| crystal | space group | system | method | remark | result | observed |
|---|---|---|---|---|---|---|
| tetragonal CoPt8 | I4/mmm, tetragonal | at 5 gigapascals | r²SCAN | - | lowest optical phonon at the zone centre (negative if imaginary) 96.84 cm⁻¹ | - |
| orthorhombic PbCdUO6 | Pmma, orthorhombic | - | r²SCAN | - | net moment 0.00 μB per atom | - |
| monoclinic CaPtGaSn | C2/m, monoclinic | - | r²SCAN | - | reflectance (450 nm) 51 %; reflectance (550 nm) 50 %; reflectance (633 nm) 50 %; reflectance (650 nm) 50 % | - |
| Zr2Al5Si | P4/mmm | - | r²SCAN | - | net moment 0.00 μB per atom | - |
| hexagonal molybdenum phosphide (MoP) | P-6m2, hexagonal | ε_biax = -1% in the (11-20) plane | HSE06 | - | volume 13.9 Å³ per atom | unstrained MoP (P-6m2): volume 14.35 Å³/atom (diffraction) |
| orthorhombic LuFeO3 | Pnma | - | HSE06 | - | computed band gap 3.70 eV | optical gap 2.06 eV (taking the gap as direct, at an unstated temperature, from a Tauc plot of absorbance, on a powder) |
| triclinic (NH4)2Zn2P6O18·8H2O | P-1, triclinic | - | r2SCAN+rVV10 | - | field gradient Vzz (N) -0.49 ×10²¹ V/m²; field gradient's asymmetry (N) 0.38; quadrupole coupling size (N) 0.242 MHz; highest NQR line (N) 0.204 MHz | - |
| rhombohedral MgTe6O13 | R-3, rhombohedral | 300 K | r²SCAN | - | lattice thermal conductivity 1.7 W/(m K); isotopically pure lattice thermal conductivity 1.7 W/(m K); lattice thermal conductivity in 100 nm grains 1.3 W/(m K); lattice thermal diffusivity 0.74 mm²/s; isochoric heat capacity 2.27 MJ/(m³ K); heat capacity weighted anharmonic linewidth percent of frequency 3.4 | - |
| orthorhombic MgGeN2 | Pna21 | - | r²SCAN | - | isochoric specific heat at 298 K 0.544 J/(g K) | - |
| hexagonal NH4In(HPO3)2 | P63mc, hexagonal | hole transport | HSE06 + SOC | - | Seebeck coefficient at 300 K (doping 1e+18 per cm³) 640 μV/K; Seebeck coefficient at 300 K (doping 1e+19 per cm³) 442 μV/K; Seebeck coefficient at 300 K (doping 1e+20 per cm³) 244 μV/K; Seebeck coefficient at 300 K (doping 1e+21 per cm³) 63 μV/K | - |
| triclinic AgAu3Hg4S4 | P-1, triclinic | +3% equibiaxial strain in (100), other strain components zero | r²SCAN | - | energy relative to the unstrained cell 9.392 meV/atom; mean in-plane stress, positive in tension 1.888 GPa | - |
| rhombohedral GaAl3BAs5 | R3m, rhombohedral | - | PET-OMat-S (machine-learned potential) | - | energy of formation -0.23 eV per atom | - |
| Ti6IrBi | Pm-3 | - | r2SCAN+SOC | - | density of states within about 0.2 eV of the Fermi level 0.999 states/eV per atom | - |
| trigonal Sr3Mg2Cu2Sb4 | P-3m1, trigonal | (10-11) slab, terminated by Cu over Sb, Sr, Mg and Sb, from the bulk band edges | HSE06 | - | surface ionization energy 3.56 eV | - |
| orthorhombic YMn2Sn2 | Fmmm, orthorhombic | - | r²SCAN | doubtful: the cells may be in different spin or electronic states, so their differences needn't come from the stated change | highest zone-centre vibration of the computed cell 237.2 cm⁻¹ | - |
| KCaCuH4 | P21/m | - | r²SCAN | - | mean Bader charge (K) 0.81 e; mean Bader charge (Ca) 1.48 e; mean Bader charge (Cu) 0.02 e; mean Bader charge (H) -0.58 e | - |
| cubic Sc6Zr2HC6O | Fm-3m, cubic | spin-orbit: if heavy | isotropic Eliashberg theory in r2SCAN | - | superconducting temperature by isotropic Eliashberg theory in r2SCAN, with any correction for spin-orbit coupling 0.0 K | - |
| tetragonal SrAgSF | P4/nmm, tetragonal | - | r2SCAN + SOC | - | undoped conductivity over relaxation time (900 K) 0.00024 ×10¹⁸ per Ω m s | - |
| FrRbAu4P2 | I-4m2 | - | r2SCAN+rVV10 | - | mean electron mass 0.23 electron masses | - |
| CsCl-type SmTl | - | - | r²SCAN | - | states at the Fermi level 0.61 per eV per atom | - |
| orthorhombic CaCuGa3 | F222, orthorhombic | - | PET-MAD-S 1.6 (machine-learned potential) | - | highest zone-centre vibration of the computed cell 251.2 cm⁻¹ | - |
| TlGa2F9 | P321 | - | r²SCAN | - | field gradient Vzz (Tl) -13.0 ×10²¹ V/m²; field gradient's asymmetry (Tl) 0.00; field gradient Vzz (Ga) -0.61 ×10²¹ V/m²; field gradient's asymmetry (Ga) 0.00; quadrupole coupling size (Ga) 2.54 MHz; highest NQR line (Ga) 1.27 MHz | - |
| orthorhombic Nb3As2P | Imm2, orthorhombic | neutral P_{As} center (site 2 of 3), relative to the pure elements, supercell of 36 atoms | r²SCAN | - | defect formation energy -0.52 eV | - |
| rhombohedral Sc3In3TiS8 | R-3m, rhombohedral | - | r²SCAN | - | electrons per atom (filled shells, S 3p) 4.7; band centre from the Fermi level (filled shells, S 3p) -3.57 eV | - |
| Y6ZnGe2S14 | P3 | - | HSE06 | - | net moment 0.00 μB per atom | - |
| P-4m2 Ga2AsP(100) [zincblende (110)] on R-3m Ca2PI(10-11) | - | - | r2SCAN+rVV10 with HSE06 band edges | - | valence offset (film less substrate) 0.19 eV; conduction offset (film less substrate) -0.37 eV | - |
| tetragonal Hf3ZrGe4Sb4 | I4mm, tetragonal | at 1 gigapascals | GGA-PBEsol | - | lowest optical phonon at the zone centre (negative if imaginary) 89.25 cm⁻¹ | - |
| Ca2Ga3Sn | Cm | - | r²SCAN | - | elastic constant (C46) -7.6 GPa | - |
| orthorhombic Rb3Bi5Cu2S10 | Pnnm, orthorhombic | - | r2SCAN+rVV10 | - | band centre from the valence band top (filled shells, Cu 3d) -1.50 eV; electrons per atom (filled shells, S 3p) 4.8; band centre from the valence band top (filled shells, S 3p) -2.97 eV | - |
| hexagonal Zr4AlC2Sb | P-6m2, hexagonal | (11-20) slab, 5.0 Å thick film | SOGGA | doubtful: it includes the strain energy of another functional's geometry | surface energy 2.16 J/m² | - |
| rhombohedral Rb3Ce3MgSe8 | R-3m, rhombohedral | - | r2SCAN+rVV10 | - | band centre from the Fermi level (filled shells, Se 4p) -2.02 eV | - |
| NaPuMoO4(SO4) | I-4 | - | r²SCAN | - | energy above hull 4 meV/atom; cohesive energy 5.29 eV/atom; density 5.68 g/cm³; formation energy with spin-orbit coupling -2.313 eV/atom | - |